Calculated properties

Calculations on trirutile CoSb₂O₆ (T/K = 600) with r2SCAN+U yield a median free path (heat carriers) of 37 nm, a median speed (heat carriers) of 3.7 km/s and a median lifetime (heat carriers) of 8.8 ps. Calculations on p-type transport in BaCaO₂ (Pnma) with HSE06 with spin–orbit coupling yield a highest power factor over relaxation time (300 K) of 8.1 ×10¹⁰ W/(m K² s), a highest power factor over relaxation time (600 K) of 19 ×10¹⁰ W/(m K² s) and a highest power factor over relaxation time (900 K) of 26 ×10¹⁰ W/(m K² s). Calculations on SbAsN6 (R3) with r2SCAN (remark: doubtful) yield a static dielectric constant of 13. Calculations on Pnnm NiSb2(010) on Ia-3 Pr2O3(110) with r2SCAN+rVV10 with HSE06 band edges (remark: this method failed a lab check: a barrier's change between two metals on one substrate; 4f levels left out) yield an electron barrier of 2.79 eV and a hole barrier of 2.26 eV. With HSE06, we obtain for Mg₂BeP₂ (P3m1) a formation energy of -0.6 eV/atom. With r2SCAN, we obtain for Ho₂NiAs₂ (P6₃/mmc) a shear modulus of 55.6 GPa, a Young's modulus of 142 GPa, a Poisson ratio of 0.28, a density of 8.87 g/cm³, a hydrostatic bulk modulus of 104 GPa and a universal anisotropy index of 0.17. Calculations on Ti₂Ru₆B (Fm3̄m) with HSE06 yield a volume of 13 Å³/atom. With r2SCAN+rVV10, we obtain for ScMgIn (P6̄2m) a net magnetic moment of 0.0 μB/atom. Calculations on CuCoS₂ (P2₁/m) with r2SCAN yield a distance to the next valence band of 0.00 eV. With r2SCAN and r2SCAN+rVV10, we obtain for CuAlSnSe₄ (I4̄) a largest Pockels coefficient of 6.59 pm/V, a largest n3r of 157 pm/V and a largest n3r over the permittivity along the field of 15.2 pm/V. Measurements on ScVO4 (I41/amd) find an optical gap of 3.49 eV (77 K, lowest band of the luminescence excitation spectrum). With HSE06, we obtain for ScVO₄ (P1̄) a theoretical band gap of 3.8 eV. Calculations on Sc₁₃Mg₃ (Amm2) with r2SCAN yield a magnetisation of 0.22 T and a spin polarisation at Fermi level of -13 %. Calculations on a random alloy of LaSc0.25Pd0.75O3 (Pnma) with r2SCAN yield a mixing energy of 6.6 meV/atom, an interaction parameter of 0.176 eV per shared site, a net spin moment of 0.04 μB/atom, a density of 7.05 g/cm³ and a volume above Vegard's law of 0.1 %. Calculations on CaAc₂RhO₆ (P2₁/c) with r2SCAN shifted to the HSE06 gap yield a theoretical onset above band gap of 0.03 eV, an onset of direct absorption at 10 per μm of 1.84 eV, a direct absorption at 589 nm of 37 per μm and an efficiency of an ideal solar cell 0.5 μm thick by direct absorption of 20.5 %. Calculations on BaCuPuS₃ (Cmcm) with r2SCAN yield a quadrupole coupling size (Cu) of 9.07 MHz and a highest NQR line (Cu) of 4.68 MHz. Calculations on Ca₂TiO₄ (Pnma) with r2SCAN yield an electrons per atom (filled shells, Ti 3d) of 2.1, a band centre from the valence band top (filled shells, Ti 3d) of -1.98 eV, an electrons per atom (filled shells, O 2p) of 5.1 and a band centre from the valence band top (filled shells, O 2p) of -1.33 eV. With r2SCAN, we obtain for CaAl₂As₂ (R3̄m) a static dielectric constant of 15. Calculations on Sb₂TeS₂ (R3̄m) with r2SCAN+rVV10 yield a bulk modulus of 35 GPa. With r2SCAN, we obtain for YCoCuSi₂ (I4̄m2) an electrons per atom (filled shells, Si 3p) of 3.2 and a band centre from the Fermi level (filled shells, Si 3p) of -3.71 eV. Calculations on NiPd₂Te₄ (C2/m) with r2SCAN yield an elastic constant (C11) of 115 GPa, an elastic constant (C12) of 73.2 GPa, an elastic constant (C13) of 52.1 GPa, an elastic constant (C22) of 136 GPa, an elastic constant (C23) of 58.1 GPa and an elastic constant (C33) of 143 GPa. Calculations on ZnMnP (P4/nmm) with MACE-MPA-0 (machine-learned potential) yield a lowest optical phonon at the zone centre (negative if imaginary) of 96.12 cm⁻¹. With r2SCAN, we obtain for Ruddlesden-Popper Ca₄Ti₃O₁₀ a mean electron effective mass of 0.96 m_e. With r2SCAN, we obtain for Ba₂PbWO₆ (C2/m) a theoretical least direct gap with spin-orbit coupling of 2.04 eV. Calculations on Ca₄N₂HCl (R3̄m) with PET-OMAD-S (machine-learned potential) yield a bulk modulus of 59 GPa. With r2SCAN+U+rVV10, we obtain for LiV₅Cl₁₂ (C2/m) a plasma frequency of 0.28 eV, a rms Fermi velocity of 0.48 ×10⁵ m/s, a resistivity times mean free path of 354 ×10⁻¹⁶ Ω m², a lowest plasma frequency of 0.05 eV, a highest plasma frequency of 0.34 eV and a resistivity times mean free path along best axis of 238 ×10⁻¹⁶ Ω m². Calculations on MgNiP₄O₁₂ (C2/c) with r2SCAN+U and HSE06 yield a strongest infrared line of 1001 cm-1, a strongest infrared line's intensity of 2285 km/mol, a total infrared intensity of 12486 km/mol and a highest polar longitudinal frequency of 1378 cm-1. Calculations on Pt(111) in contact with Ca-ended CaSnO₃(010) (orthorhombic perovskite type) with r2SCAN+rVV10 yield a spacing of 2.39 Å. Calculations on WC-type ZrTe with GAM yield a theoretical band gap of 0.0 eV. With r2SCAN+rVV10 shifted to the HSE06 gap, we obtain for RbCaNbS₄ (P2₁/m) a refractive index at long wavelengths of 2.23, an electronic permittivity of 4.97, a refractive index at 589 nm of 2.38, a birefringence at long wavelengths of 0.091, a birefringence at 589 nm of 0.118 and a Abbe number of 10. With r2SCAN with spin–orbit coupling, we obtain for Rb₃NaW₂O₈ (P3̄m1) a valence spin splitting of 0.00 meV, a valence spin splitting coefficient α of 0.00 eV Å, a conduction spin splitting of 0.00 meV and a conduction spin splitting coefficient α of 0.00 eV Å. With HSE06, we obtain for NiInGaF₆ (P312) an electronic permittivity of 2.49, a refractive index of 1.58, a birefringence of 0.001, a reflectance below the gap of 0.050 and an electronic polarisability of 11.2 Å³ per formula unit. With r2SCAN, we obtain for alpha-Cu3V2O8 (P-1) (at 300 K) a lattice thermal conductivity (a) of 4.7 W/(m K), a lattice thermal conductivity (b) of 2.7 W/(m K) and a lattice thermal conductivity (c) of 4.1 W/(m K).